orthorhombic La-Mg-Co compound LaMgCo in Cmcm, no. 63
functional: r2SCAN meta-GGA
width of the hyperbolic range of photon energy: 0.00 eV
chroma C*: 4
lightness L*: 84
redness a*: -3
yellowness b*: 3
least plasma energy over polarisations: 1.74 eV

Ti-Rh compound TiRh₈, (110)-oriented slab, about 11 Å thick ({100} on the underlying cubic axes), with Pd for the outermost Rh
functional: DFT (PBEsol)
mean distance to the nearest neighbour: 2.646 Å
height between the outermost atoms: 9.471 Å
distance from a replaced site to the nearest atom of the rest of the film: 2.669 Å

RuIrPdPt in P4mm, (101) surface, ending in half a plane of Ru over Pt
functional: r2SCAN meta-GGA
work function: 4.97 eV

LaNi3Rh2 in Cmmm
functional: r2SCAN meta-GGA
permittivity at 633 nm (ε1): -13
permittivity at 633 nm (ε2): 26

BiCuP2S6 in R-3, (0001) surface
functional: the study of adsorption in HSE06 (starting from r2SCAN+rVV10's structures)
adsorption energy of H by HSE06: 1.27 eV

Fe6Al2C in Fm-3m
functional: r2SCAN meta-GGA
shear modulus: 55 GPa
Young's modulus: 149 GPa

tetragonal W-Ru-Al compound WRu₄Al₃ in P4/mmm, no. 123
functional: DFT-LDA
theoretical band gap: 0.00 eV

monoclinic O₁₂P₄RbSm in C2/c, no. 15
functional: r2SCAN shifted to the HSE06 gap
refractive index at 589 nm (at 11° from a): 1.61
refractive index at 589 nm (along b): 1.61
refractive index at 589 nm (at 32° from c): 1.63

orthorhombic Zr-Cu-Al compound Zr₃Cu₅Al₆ in Pmmn, no. 59
functional: r2SCAN meta-GGA
resistivity times mean free path along worst axis: 32.0 ×10⁻¹⁶ Ω m²
spin polarisation of current: 2 %

monoclinic aluminum vanadium oxide (AlV₂O₆) in P2₁, no. 4
functional: r2SCAN+U
bulk modulus: 184 GPa

tetragonal Ca-Ta-Ir compound CaTaIr₂ in P4/mmm, no. 123, 193Ir Mössbauer spectrum
functional: r2SCAN meta-GGA
isomer shift against Ir metal (Ir): 1.08 mm/s

tetragonal magnesium mercury cadmium sulfide (MgHgCd₂S₄) in I4̄2m, no. 121
functional: r2SCAN meta-GGA
net magnetic moment: 0.00 μB per atom

Ni3IrZn4 in Pmmm
functional: r2SCAN meta-GGA
mean Bader basin volume (Ni): 12.1 Å³
mean Bader basin volume (Ir): 17.9 Å³
mean Bader basin volume (Zn): 10.8 Å³

orthorhombic Sr-Mg-Ag compound SrMg₅Ag₂ in Immm, no. 71
functional: r2SCAN meta-GGA
permittivity at 633 nm (ε1): -16
permittivity at 633 nm (ε2): 11

sodium chromium oxide (Na₃CrO₄), (100)-oriented slab, about 10 Å thick (on the ordered crystal's own axes), with S for the outermost O
functional: r2SCAN meta-GGA
electron affinity: 4.72 eV

AlInP₂(001) [zincblende (100)] deposited on SiO₂(001) [I4̄2d], fit 2
functional: r2SCAN+rVV10
shortest distance across: 2.00 Å

triclinic indium gallium oxide (InGa₇O₁₂) in P1̄, no. 2, Cl substituting for O, site 2i at 0.06 0.27 0.04
functional: HSE06 hybrid DFT
transition level above valence band (+1/0): 3.91 eV
transition level below conduction band (+1/0): 0.03 eV

orthorhombic Sc-Co-Ni compound Sc₃CoNi₂ in Cmmm, no. 65
functional: r2SCAN + SOC
spin magnetisation: 0.13 T

amorphous Ge0.9Ta0.1O1.76N0.2 on GaN
functional: r2SCAN with hybrid band edges
remark: a learned potential made the glass
hole barrier: 1.484 eV

Ca2Pt4ZnSi3 in P-4m2
functional: r2SCAN meta-GGA
resistivity times mean free path along worst axis: 25.8 ×10⁻¹⁶ Ω m²

trigonal potassium bismuth molybdenum oxide (KBiMo₂O₈) in P3̄m1, no. 164
functional: r2SCAN + SOC
valence spin splitting: 0.00 meV
valence spin splitting coefficient α: 0.00 eV Å
conduction spin splitting: 0.00 meV
conduction spin splitting coefficient α: 0.00 eV Å

ScTe in P4/nmm
functional: r2SCAN+rVV10
remark: metallic, and in good metals electrons carry most of the heat
electronic thermal conductivity by Wiedemann Franz at 300 K (r2SCAN): 8.8 W/(m K)
bulk over shear modulus: 1.73
longitudinal sound speed: 4.30 km/s
transverse sound speed: 2.45 km/s
mean sound speed: 2.73 km/s
Debye temperature: 277 K
minimum lattice thermal conductivity: 0.60 W/(m K)

Na3SnSi3O9F in C2/m, holes
functional: r2SCAN + SOC
remark: The holes are so heavy that they may hop rather than move in bands, which the calculation assumes
highest power factor over relaxation time (300 K): 5.4 ×10¹⁰ W/(m K² s)
highest power factor over relaxation time (600 K): 6.1 ×10¹⁰ W/(m K² s)
highest power factor over relaxation time (900 K): 6.6 ×10¹⁰ W/(m K² s)

Y4NiRh in C2/c
functional: r2SCAN meta-GGA
absorption of a small sphere in water (400 to 700 nm): 18 μm²/μm³
absorption of a small sphere in water (700 to 1350 nm): 6.9 μm²/μm³

monoclinic sodium yttrium oxide (NaYO₂) in C2/c, no. 15, at 600 K
functional: r2SCAN meta-GGA
lattice thermal conductivity (a): 2.7 W/(m K)
lattice thermal conductivity (b): 2.7 W/(m K)
lattice thermal conductivity (c): 3.1 W/(m K)

orthorhombic barium sulfide (BaS₂) in Immm, no. 71, +2.4% biaxial strain in the (010) plane
functional: GAM
volume: 32.6 Å³ per atom
measured: unstrained BaS2 (C2/c): volume = 29.04 Å³/atom (diffraction)

trigonal Ge₂Sb₂Te₅
functional: r2SCAN+rVV10
colour CIELAB (L*): 87
colour CIELAB (a*): 0.00
colour CIELAB (b*): -2
colour CIELAB (C*): 2

cubic magnesium zinc sulfide (MgZn₃S₄) in P4̄3m, no. 215, Mg monovacancy
functional: r2SCAN with HSE06 band edges
remark: further charges may be stable
transition level above valence band (+3/+2): 0.14 eV
transition level below conduction band (+3/+2): 3.43 eV
transition level above valence band (+2/0): 0.82 eV
transition level below conduction band (+2/0): 2.75 eV
transition level above valence band (-1/-2): 1.60 eV
transition level below conduction band (-1/-2): 1.97 eV

monoclinic iridium platinum silicide (IrPt₃Si₄) in Pm, no. 6
functional: r2SCAN meta-GGA
mean interband ε2 from 800 to 2500 nm: 9.1

monoclinic O₆PdSe₂Sr in C2/c, no. 15, at 600 K
functional: r2SCAN meta-GGA
frequency below which heat is carried in 100 nm grains (50%): 51 cm-1
frequency below which heat is carried in 100 nm grains (90%): 265 cm-1

YbMgGa4 in P-6m2
functional: HSE06 + SOC
undoped conductivity over relaxation time (a, 300 K): 360 ×10¹⁸ per Ω m s
undoped conductivity over relaxation time (a, 600 K): 360 ×10¹⁸ per Ω m s
undoped conductivity over relaxation time (a, 900 K): 360 ×10¹⁸ per Ω m s
undoped conductivity over relaxation time (c, 300 K): 160 ×10¹⁸ per Ω m s
undoped conductivity over relaxation time (c, 600 K): 160 ×10¹⁸ per Ω m s
undoped conductivity over relaxation time (c, 900 K): 160 ×10¹⁸ per Ω m s

cubic zirconium aluminum oxide (Zr₃Al₂O) in P4₁32, no. 213, (001) face, 7.3 Å film
functional: r2SCAN meta-GGA
mean distance to the nearest neighbour: 2.337 Å
distance between the film's outermost nuclei: 6.451 Å
shortest distance between two atoms: 2.062 Å